GFN1-xTB (tight binding) predicts that In3Al2P3As2 (Imm2) has a cell volume per atom of 24.6 Å3/atom. r2SCAN gives Zr₅Sb₃P (P6₃/mcm) a cell volume per atom of 21.0 Å3/atom. r2SCAN predicts that W₃Rh₅ (Amm2) has a cell volume per atom of 14.3 Å3/atom. revTPSS gives Ti₃Cu₂ (I4/mmm) a cell volume per atom of 14.5 Å3/atom. r2SCAN+SOC gives BaZnGaSi₂ (I4̄m2) a cell volume per atom of 21.0 Å3/atom. r2SCAN predicts that La2PtAu2 (C2/m) has a cell volume per atom of 25.3 Å3/atom. r2SCAN gives Sc₂GeS₅ (Imm2) a cell volume per atom of 21.8 Å3/atom. PBEsol predicts that ordered BeSn₀.₅Si₀.₅P₂ (I4̄) has a cell volume per atom of 17.9 Å3/atom. r2SCAN predicts that AgCNH₂S₂ (I4̄2d) has a cell volume per atom of 14.0 Å3/atom. r2SCAN gives ordered ScInTe₁.₅Se₀.₅ (R3m) a cell volume per atom of 29.5 Å3/atom. HSE06 gives Ta₂Pb (I4/mmm) (biaxially strained by -2.4% in the (110) plane) a cell volume per atom of 19.0 Å3/atom. MS2 gives ZrTa₃C₄ (Pm3̄m) a cell volume per atom of 11.4 Å3/atom. r2SCAN+rVV10 gives FrZnCmS₃ (Cmcm) a cell volume per atom of 28.3 Å3/atom. r2SCAN gives Pr₄Mg₅Ge₆ (Cmc2₁) a cell volume per atom of 23.9 Å3/atom. r2SCAN predicts that Ti₂VB₆ (P6/mmm) has a cell volume per atom of 8.2 Å3/atom. PET-OMat-S (machine-learned potential) predicts that ordered BeCdS₁.₅Se₀.₅ (P3m1) has a cell volume per atom of 20.7 Å3/atom. PBEsol predicts that CaMo₂O₄ (I4₁/amd) (+2.4% uniaxial strain parallel to [100]) has a cell volume per atom of 11.5 Å3/atom. r2SCAN+rVV10 predicts that Y₆Te₃Se₂ (R3̄m) has a cell volume per atom of 27.8 Å3/atom. r2SCAN gives Fe₇GaAl₄ (P3̄m1) a cell volume per atom of 12.6 Å3/atom. r2SCAN gives HgAl₄O₇ (C2/c) a cell volume per atom of 12.4 Å3/atom. r2SCAN predicts that Cu₄GeS₄ (P2₁/c) has a cell volume per atom of 17.4 Å3/atom. PBEsol predicts that Ag₃PS₄ (silver tetrathiophosphate) (Pmn2₁) has a cell volume per atom of 20.6 Å3/atom. In experiments on it, the volume is 21.32 Å³/atom (diffraction). PET-OMat-S (machine-learned potential) gives MgZrNi2 (P4/mmm) (P4/mmm order with 33% unlike pairs) a cell volume per atom of 15.7 Å3/atom. r2SCAN gives VRu₂MoN₄ (P3m1) a cell volume per atom of 9.8 Å3/atom.